Formula; Symmetry; Case; Theory; Remark; Result; experiment
Ni₂Zn; Pnma; -; DFT-r2SCAN; -; "hull distance 29 meV/atom; cohesive energy 3.73 eV per atom; density of states at the Fermi level 0.53 per eV per atom; unrenormalised electronic heat capacity coefficient 3.78 mJ/(mol K²); theoretical density 9.06 g/cm³"; -
CeIr₃; P6₃/mmc; -; DFT-r2SCAN; -; "hull distance 0.0 meV/atom; cohesive energy 6.99 eV per atom; density of states at the Fermi level 0.75 per eV per atom; unrenormalised electronic heat capacity coefficient 7.08 mJ/(mol K²); theoretical density 16.73 g/cm³; DFT+SOC formation energy -0.668 eV per atom"; CeIr3 (R-3m): Sommerfeld coefficient = 21.68 mJ/(mol K²) (from the heat capacity, on a polycrystal)
Cr2In; I4/mmm; -; PBEsol+DMFT; -; linear specific heat coefficient γ 9.903 mJ/(mol K²); -
HfPdFeGa; I-4m2; +3.6% shear strain between [001] and [110]; PBEsol+DMFT; -; linear specific heat coefficient γ 20.872 mJ/(mol K²); -
BCa₃N₃; P4/mmm; -; r2SCAN, harmonic; -; "upper-to-lower edge frequency ratio of the lowest phonon band gap (r2SCAN, 1 if no gap) 1.02; r2SCAN ZPE 74.3 meV/atom; r2SCAN vibrational entropy at 298 K 135.1 J/(mol K)"; -
CCoSc₂Zn; P4/mmm; -; DFT-r2SCAN; -; "hull distance 51 meV/atom; cohesive energy 4.81 eV per atom; density of states at the Fermi level 0.47 per eV per atom; unrenormalised electronic heat capacity coefficient 5.55 mJ/(mol K²); theoretical density 4.99 g/cm³"; -
VZnGa2; I-4m2; -; PBEsol+DMFT; -; linear specific heat coefficient γ 6.320 mJ/(mol K²); -
AsGaPd₂Sr; P4/nmm; -; DFT-r2SCAN; -; "hull distance 97 meV/atom; cohesive energy 3.95 eV per atom; density of states at the Fermi level 0.63 per eV per atom; unrenormalised electronic heat capacity coefficient 7.50 mJ/(mol K²); theoretical density 7.48 g/cm³"; -
CuNiTi; Pnma; -; DFT-r2SCAN; -; "hull distance 0.0 meV/atom; cohesive energy 4.72 eV per atom; density of states at the Fermi level 0.40 per eV per atom; unrenormalised electronic heat capacity coefficient 2.82 mJ/(mol K²); theoretical density 7.46 g/cm³"; -
amorphous Al54Hf26Si12Y8 oxide; -; -; r2SCAN+rVV10; a learned potential made the glass; "phonon contribution to the entropy at 300 K 1.90 k_B per atom; ZPE 83.6 meV/atom"; -
Mg₂Pd₃Sn₂; R3m; -; DFT-r2SCAN; -; "hull distance 0.0 meV/atom; cohesive energy 3.82 eV per atom; density of states at the Fermi level 0.37 per eV per atom; unrenormalised electronic heat capacity coefficient 6.16 mJ/(mol K²); theoretical density 7.80 g/cm³; DFT+SOC formation energy -0.635 eV per atom"; -
Ge₄Ni₃; R3̄m; constrained to the Ir₃Ge₄ lattice; PBEsol+DMFT; -; linear specific heat coefficient γ 10.892 mJ/(mol K²); -